## Ni₂ScH₆ (P6/mmm), treated as non-magnetic
r2SCAN results
density: 4.54 g/cm3
cohesive energy (E_coh): 3.34 eV/atom
density of states at the Fermi level: 0.09 per eV per atom

## In (I4/mmm)
PBEsol results
elastic constant C13: 43.22 GPa
elastic constant C33: 50.01 GPa
elastic constant C44: 13.23 GPa
Drude ħω_p (rms average over x, y and z): 10.74 eV
ω_p (basal plane): 10.87 eV
Drude plasma energy ħω_p along the c axis: 10.47 eV
measured: C13 41.5 GPa (tetragonal, single crystal), C33 44.4 GPa (single crystal, 293 K), C44 6.51 GPa (tetragonal, single crystal), plasma energy 10.9 eV (unrestricted Drude plus two-Lorentz fit)

## CuRbCl₂F (I4/mcm)
r2SCAN results
largest atom-resolved magnetic moment: 0.61 Bohr magnetons
magnetization: 0.00 T
min(E_non-FM) − E_FM: -115 meV per magnetic atom

## Al₂Ga₃P₃S₃ (Pmm2)
r2SCAN results
ΔE_f: -0.81 eV/atom

## MoO₃·H₂O (Cmc2₁)
r2SCAN+rVV10 results
theoretical lowest direct bandgap: 3.01 eV

## TaSiSb (P4/nmm)
phonons alone in r2SCAN, at 300 K results
r2SCAN electron mean free path at 300 K: 15.4 nm

## GaIr₃ (Pm3̄m)
r2SCAN results
magnetization M: 0.00 μ_B/atom

## MoMnP (Pnma), double counting: fixed, kelvin: 600
PBEsol+DMFT at 600 K with a fixed double counting results
proportion of states on the magnetic ions at the poorer edge of the DMFT band gap, defined as 0 if the gap is absent or set by a broad band: 0.0 %
mean persistent Mn moment (DMFT): 1.1 Bohr magnetons

## GaBP₂ (R3m)
PET-OMAD-S (machine-learned potential) results
bulk modulus B: 109 GPa

## Cd₄S₃Se (P4̄3m), neutral selenium vacancy defect, 32-site supercell
PBE results
average outward displacement of the defect's nearest neighbors: -0.354 Å
largest host-atom relaxation distance: 0.593 Å

## C15 Co₂Lu
PBEsol+DMFT at 600 K with a fixed double counting results
proportion of states on the magnetic ions at the poorer edge of the DMFT band gap, defined as 0 if the gap is absent or set by a broad band: 0.0 %
mean persistent Co moment (DMFT): 0.4 Bohr magnetons

## BaK₃ (Fm3̄m)
optB88-vdW results
V/N: 68.6 Å³/atom

## Ti₃HfO₈ (Cm)
r2SCAN+rVV10 results
theoretical E_g^dir: 3.453 eV

## lithium fluoride (Fm3̄m), P = 10 GPa
LDA results
theoretical E_g^dir: 10.03 eV
measured: LiF (Fm-3m) at ambient pressure: band gap 14.4 eV

## AlIrNb₆ (Pm3̄)
r2SCAN results
magnetization M: 0.00 μ_B/atom

## Li3FeF6 (R3)
PBE+U results
theoretical lowest direct bandgap: 3.27 eV

## anhydrous calcium sulfate (I4₁/a)
r2SCAN results
V/N: 11.4 Å³/atom
measured: CaSO4 (Cmcm): volume 12.73 Å³/atom (diffraction)

## LiCa2H4 (I4/mmm)
r2SCAN results
magnetization M: 0.14 μ_B/atom

## SnTl₂Te₂ (P3̄m1)
r2SCAN+rVV10 results
V/N: 34.3 Å³/atom

## AuBiBr₆ (C2/c)
r2SCAN+D4 results
V/N: 34.6 Å³/atom
measured: AuBiBr6 (P-1): volume 31.30 Å³/atom (diffraction)

## PbGe₂Br₃Cl₃ (P1)
r2SCAN, of the electrons alone, at long wavelengths results
refractive index n: 2.109
birefringence Δn: 0.359

## Rh₂Sr (Fd3̄m)
PBEsol results
density of states N(E) averaged over approximately E_F ± 0.2 eV: 1.141 states/eV per atom
Drude ħω_p (rms average over x, y and z): 4.177 eV
orientationally averaged ρλ figure of merit: 9.604 10⁻¹⁶ Ω m²

## MnCsF₄ (R3̄)
r2SCAN+U+rVV10 results
largest atom-resolved magnetic moment: 3.22 Bohr magnetons
magnetization: 0.44 T
min(E_non-FM) − E_FM: 8.1 meV per magnetic atom
measured: MnCsF4 (P4/n): ordered moment 4 μB (for Mn, 2.2 K, neutron powder diffraction)

## Os₇Ta₁₁Gd₂ (P2/m)
r2SCAN results
density: 17.45 g/cm3
cohesive energy (E_coh): 7.88 eV/atom
density of states at the Fermi level: 0.49 per eV per atom

## Mn5Si3-type Y₅Si₃
r2SCAN results
density: 4.43 g/cm3
energy above the convex hull of competing phases: -54 meV/atom
cohesive energy (E_coh): 5.11 eV/atom
density of states at the Fermi level: 0.51 per eV per atom
measured: density 4.56 g/cm³ (X-ray)

## MgIr2B2 (Fddd), (111) surface
RPBE results
DFT (RPBE) adsorption energy for C*: 2.78 eV

## lithium hexafluoroniobate (R3̄)
r2SCAN results
V/N: 13.3 Å³/atom

## KOCN (Ima2)
r2SCAN+rVV10 results
static dielectric constant ε_0: 4.8

## fcc copper
PBE results
V/N: 12.0 Å³/atom
measured: volume 11.81 Å³/atom (diffraction)

## MnRb₂Br₅ (P4/mmm), transition: Néel
PBE force theorem, mean field results
mean-field T_N from force-theorem exchange parameters: 386 K

## potassium osmate(VI) (P6̄2m)
HSE06 results
largest atom-resolved magnetic moment: 0.72 Bohr magnetons
magnetization: 0.00 T

## IrOsLaSi₂ (I4̄m2)
r2SCAN+rVV10 results
ΔE_f: -0.96 eV/atom